Within r²SCAN, Ba2YNbO6 in #87 is found to have an isochoric heat capacity (50 K) of 52 J/(mol K), an isochoric heat capacity (100 K) of 112 J/(mol K), an isochoric heat capacity (200 K) of 178 J/(mol K), an isochoric heat capacity (298 K) of 208 J/(mol K), an isochoric heat capacity (600 K) of 237 J/(mol K) and an isochoric heat capacity (1000 K) of 245 J/(mol K). Experiment gives Ba2YNbO6 (Fm-3m) a heat capacity of 204.9 J/(mol K) (polycrystal, 300 K, DSC against a sapphire reference).
SrBi2Sb in #123 was studied in r²SCAN+rVV10, where its energy above hull equals 89 meV/atom, its cohesive energy equals 2.96 eV/atom, its states at Fermi level equals 0.46 per eV per atom, its unenhanced Sommerfeld coefficient equals 4.36 mJ/(mol K²), its density equals 8.49 g/cm³ and its formation energy with spin-orbit coupling equals -0.501 eV/atom.
Within r²SCAN, Cu3Sn with Pb substituted for 2 of the 10 Sn atoms is found to have a volume change on forming from the elements of -8.74 %, a heat of formation of 0.0358 eV/atom and an energy above competing phases of 0.056 eV/atom.
Within r²SCAN, La3Au4Ge4 in Immm is found to have an energy above hull of 0.0 meV/atom, a cohesive energy of 4.56 eV/atom, a states at Fermi level of 0.34 per eV per atom, an unenhanced Sommerfeld coefficient of 8.7 mJ/(mol K²), a density of 9.96 g/cm³ and a formation energy with spin-orbit coupling of -0.850 eV/atom.
Within r²SCAN, Cu2MnGaS4 in #121 is found to have an energy above hull of 8 meV/atom, a cohesive energy of 3.92 eV/atom, a states at Fermi level of 0.41 per eV per atom, an unenhanced Sommerfeld coefficient of 7.76 mJ/(mol K²) and a density of 4.18 g/cm³.
Zr2Co3Ga in #194 was studied in r²SCAN, where its energy above hull equals 44 meV/atom, its cohesive energy equals 5.08 eV/atom, its states at Fermi level equals 0.49 per eV per atom, its unenhanced Sommerfeld coefficient equals 6.90 mJ/(mol K²) and its density equals 8.08 g/cm³.
Within r²SCAN, Ta4Nb5 in #139 is found to have an energy above hull of 3 meV/atom, a cohesive energy of 7.11 eV/atom, a states at Fermi level of 1.28 per eV per atom, an unenhanced Sommerfeld coefficient of 27.18 mJ/(mol K²), a density of 12.17 g/cm³ and a formation energy with spin-orbit coupling of -0.005 eV/atom.
Within PBEsol+DMFT, Nb4VCN4 in #187 is found to have an electronic heat capacity coefficient γ of 7.44 mJ/(mol K²).
Within r²SCAN, sillenite-type Bi12O16(PO4) is found to have an energy above hull of 19 meV/atom, a cohesive energy of 4.07 eV/atom, a states at Fermi level of 0.17 per eV per atom, an unenhanced Sommerfeld coefficient of 13.5 mJ/(mol K²), a density of 8.89 g/cm³ and a formation energy with spin-orbit coupling of -1.273 eV/atom.
Within PBEsol+DMFT, WRu4NiAl2 in R-3m (+2.4% biaxial strain in the (10-10) plane) is found to have an electronic heat capacity coefficient γ of 17.200 mJ/(mol K²).
Heusler Pd2HfAl in Fm-3m was studied in r²SCAN, where its energy above hull equals 0.0 meV/atom, its cohesive energy equals 5.37 eV/atom, its states at Fermi level equals 0.55 per eV per atom, its unenhanced Sommerfeld coefficient equals 5.16 mJ/(mol K²), its density equals 10.67 g/cm³ and its formation energy with spin-orbit coupling equals -0.834 eV/atom.
Hf5Rh4Pd in #123 was studied in r²SCAN, where its energy above hull equals 68 meV/atom, its cohesive energy equals 6.59 eV/atom, its states at Fermi level equals 0.71 per eV per atom, its unenhanced Sommerfeld coefficient equals 16.6 mJ/(mol K²), its density equals 13.45 g/cm³ and its formation energy with spin-orbit coupling equals -0.831 eV/atom.
CuAuCrO5 in #67 was studied in PET-OMat, harmonic, at constant volume, on a structure that the potential relaxed and DFT didn't, where its harmonic heat capacity at 298 K by a learned potential equals 151.2 J/(mol K).
NbVMo6 in P4/mmm was studied in r²SCAN, where its energy above hull equals 15 meV/atom, its cohesive energy equals 5.69 eV/atom, its states at Fermi level equals 0.51 per eV per atom, its unenhanced Sommerfeld coefficient equals 9.68 mJ/(mol K²) and its density equals 9.59 g/cm³.
Within r²SCAN, NbNi12Sb3 in #123 is found to have an energy above hull of 38 meV/atom, a cohesive energy of 4.50 eV/atom, a states at Fermi level of 0.63 per eV per atom, an unenhanced Sommerfeld coefficient of 23.8 mJ/(mol K²), a density of 9.67 g/cm³ and a formation energy with spin-orbit coupling of -0.126 eV/atom.
V14CrIr in #65 was studied in r²SCAN, where its energy above hull equals 14 meV/atom, its cohesive energy equals 4.89 eV/atom, its states at Fermi level equals 1.17 per eV per atom, its unenhanced Sommerfeld coefficient equals 44.0 mJ/(mol K²), its density equals 7.55 g/cm³ and its formation energy with spin-orbit coupling equals -0.145 eV/atom.
Within r²SCAN, Rb2MnMoN4 in #5 is found to have an energy above hull of 57 meV/atom, a cohesive energy of 4.17 eV/atom, a states at Fermi level of 0.12 per eV per atom, an unenhanced Sommerfeld coefficient of 2.24 mJ/(mol K²) and a density of 4.42 g/cm³.
Within r²SCAN, quasi-harmonic to first order, at constant pressure, with the electrons' part, if any, Sc8O in #164 is found to have a heat capacity at constant pressure at 300 K by r2SCAN of 216.0 J/(mol K).
Nb2GaC MAX phase (+0.8% biaxial strain in the (10-10) plane) was studied in PBEsol+DMFT, where its electronic heat capacity coefficient γ equals 4.540 mJ/(mol K²).
Within r²SCAN, Ca4CuGa in I422 is found to have an energy above hull of 87 meV/atom, a cohesive energy of 2.68 eV/atom, a states at Fermi level of 0.83 per eV per atom, an unenhanced Sommerfeld coefficient of 11.76 mJ/(mol K²) and a density of 2.73 g/cm³.
Within PET-OMAD-S (machine-learned potential), LuScTa2O8 in P2 is found to have a mean linear thermal expansion coefficient at 300 K of 7.138 10⁻⁶/K, a mean Grüneisen parameter at 300 K of 1.060, a heat capacity at constant pressure at 300 K of 234.0 J/(mol K) and an entropy at 298.15 K of 248.4 J/(mol K).
Within r²SCAN, YUC2 in #166 is found to have an energy above hull of 0.0 meV/atom, a cohesive energy of 6.64 eV/atom, a states at Fermi level of 0.36 per eV per atom, an unenhanced Sommerfeld coefficient of 3.40 mJ/(mol K²), a density of 9.05 g/cm³ and a formation energy with spin-orbit coupling of -0.492 eV/atom.
ScFe3B4 in #63 was studied in r²SCAN, where its energy above hull equals 205 meV/atom, its cohesive energy equals 5.66 eV/atom, its states at Fermi level equals 0.29 per eV per atom, its unenhanced Sommerfeld coefficient equals 5.44 mJ/(mol K²) and its density equals 5.93 g/cm³.
Mg3Ag2In in #123 was studied in r²SCAN, where its energy above hull equals 6 meV/atom, its cohesive energy equals 2.39 eV/atom, its states at Fermi level equals 0.30 per eV per atom, its unenhanced Sommerfeld coefficient equals 4.26 mJ/(mol K²) and its density equals 5.72 g/cm³.
Ti4WC4N in #166 was studied in r²SCAN, where its energy above hull equals 51 meV/atom, its cohesive energy equals 7.19 eV/atom, its states at Fermi level equals 0.33 per eV per atom, its unenhanced Sommerfeld coefficient equals 7.7 mJ/(mol K²), its density equals 7.24 g/cm³ and its formation energy with spin-orbit coupling equals -0.992 eV/atom.
La2PdAs in #63 was studied in r²SCAN+rVV10, where its energy above hull equals 59 meV/atom, its cohesive energy equals 5.26 eV/atom, its states at Fermi level equals 0.67 per eV per atom, its unenhanced Sommerfeld coefficient equals 6.36 mJ/(mol K²) and its density equals 6.89 g/cm³.
Within r²SCAN, Mg8Ir2Ag in C2/m is found to have an energy above hull of 44 meV/atom, a cohesive energy of 3.06 eV/atom, a states at Fermi level of 0.33 per eV per atom, an unenhanced Sommerfeld coefficient of 8.6 mJ/(mol K²), a density of 5.68 g/cm³ and a formation energy with spin-orbit coupling of -0.245 eV/atom.
Within r²SCAN, In7Sn4Bi in #12 is found to have a cohesive energy of 2.64 eV/atom, a states at Fermi level of 0.46 per eV per atom, an unenhanced Sommerfeld coefficient of 13.0 mJ/(mol K²), a density of 7.48 g/cm³ and a formation energy with spin-orbit coupling of 0.037 eV/atom.
Within r²SCAN, Li2BaCu2P2 in #166 is found to have an energy above hull of 0.0 meV/atom, a cohesive energy of 3.58 eV/atom, a states at Fermi level of 0.15 per eV per atom, an unenhanced Sommerfeld coefficient of 2.52 mJ/(mol K²) and a density of 4.64 g/cm³.
Within r²SCAN, La5Ir2Pt2 in Cmce is found to have an energy above hull of 38 meV/atom, a cohesive energy of 5.98 eV/atom, a states at Fermi level of 0.52 per eV per atom, an unenhanced Sommerfeld coefficient of 11.07 mJ/(mol K²), a density of 10.43 g/cm³ and a formation energy with spin-orbit coupling of -0.921 eV/atom.
Sc2SbTe in #194 was studied in r²SCAN+rVV10, quasi-harmonic to first order, at constant pressure, with the electrons' part, if any, where its heat capacity at constant pressure at 300 K by r2SCAN equals 98.0 J/(mol K).
Ba2Cu3O5 in #65 was studied in PBEsol+DMFT, where its electronic heat capacity coefficient γ equals 11.42 mJ/(mol K²).